First-principles data

Formula & Symmetry & Case & Functional & Remark & Result & expt. \\
\hline
NaUO3F & R3m, #160 & - & r2SCAN+rVV10 & - & total magnetic moment per atom 0.00 Bohr magnetons per atom & - \\
Cs2CaF4 & I4/mmm & - & r2SCAN0 & - & formation enthalpy -3.54 eV/atom & - \\
lithium thallium bromide (LiTl3Br6) & P-3m1, #164 & - & r2SCAN+rVV10 & - & calculated density 5.96 g cm⁻³; formation energy ΔEcp relative to the most competing phases 25 meV/atom; cohesive energy per atom 2.70 eV/atom & - \\
ScAuSi & P-6m2 & - & r²SCAN & - & ω_max(Γ) without LO-TO splitting 323 cm^-1; minimum optical vibrational frequency 86 cm^-1; root-mean-square vibrational frequency 209 cm^-1 & - \\
GaS (gallium monosulfide) & R-3m, #166 & two-dimensional structure, 2 ML & PET-OMat-S+D3(BJ) (machine-learned potential) & - & cleaving energy 0.30 J/m² & - \\
Ti2ZrMoS8 & C2/m & - & MACE-MPA-0 (machine-learned potential) & - & softest optical mode frequency at q = 0 (negative if unstable) -91.34 cm^-1 & - \\
Bi2IrCoO6 & P4mm & - & r²SCAN & - & calculated VBM–CBM gap 0.00 eV & - \\
ε-iron monosilicide & - & - & PET-OMAD-S (machine-learned potential) & without LO-TO splitting & ω_max(Γ) 467 cm^-1 & highest zone-centre phonon = 436 cm⁻¹ (cubic B20, Raman scattering) \\